Simulation summary

Ga2CS in P63/mmc, on the lattice of Ti2CS | LDA (VWN) | DOS within ~0.2 eV of E_F 0.229 states/eV per atom
trigonal PdTe2 in P-3m1, #164, under 2 GPa | PBEsol | bulk modulus B_0 83 GPa [experimental value: PdTe2 (trigonal layered CdI2-type, P-3m1): bulk modulus = 59 GPa (powder, 300 K, high-pressure XRD)]
cubic PdAgBe4 in F-43m, #216 | PBEsol | density 6.80 g cm⁻³ | electronic density of states at the Fermi level N(E_F) 0.25 per eV per atom
tetragonal Sr2GaTaO6 in I4/m, #87 | PBEsol | wavenumber of the strongest IR band 232 1/cm | maximum IR mode intensity 2939 km/mol per formula unit | total IR intensity per unit volume 85.72 km/mol per Å³ | fraction of the total IR intensity in the strongest line 28 % | frequency of the highest optical mode at q = 0 neglecting LO–TO splitting 835 1/cm
trigonal ScInAlN3 in P3m1, #156 | PBEsol | static k value 34
cubic ZnSe, (111) plane strained biaxially by +1% | PET-OMat-S (machine-learned potential) | lattice thermal conductivity (κ_xx + κ_yy + κ_zz)/3 at 300 K 14.21 W/(m·K) | 300 K lattice thermal conductivity (LTC) transverse to the c axis 13.91 W/(m·K) | phonon thermal conductivity along the c-axis at 300 K 14.81 W/(m·K) | isotopically pure lattice thermal conductivity κ_pure at 300 K, averaged over x, y and z 14.99 W/(m·K) [experimental value: unstrained ZnSe (F-43m): thermal conductivity = 18 W/(m K) (polycrystal, CVD), thermal conductivity = 18 W/(m K) (300 K, CVD material); unstrained ZnSe (sphalerite, F-43m): thermal conductivity = 19 W/(m K)]
monoclinic AuTeI in P21/c, #14 | r²SCAN+rVV10 | formation energy from the elements -0.1 eV per atom
rhombohedral Te4O9 in R-3, #148 | r²SCAN, of the electrons alone, at long wavelengths | n_max − n_min 0.346 | optical refractive index 2.157
rhombohedral Y2GeI2 in R-3m, #166, 2D sheet, 2L | r²SCAN+rVV10 | energy of cleavage 0.2 J m-2
rhombohedral MgGa2ZrN4 in R3m, #160 | r²SCAN+rVV10 | bulk modulus B_0 187 GPa
orthorhombic RbVMoF6 in Pmmm, #47 | r²SCAN+U+rVV10 | net magnetic moment μ 0.0 Bohr magnetons per atom
KF in Pm-3m | HSE06 | theoretical energy gap 9.1 eV [experimental value: KF (rocksalt, Fm-3m): band gap = 10.7 eV]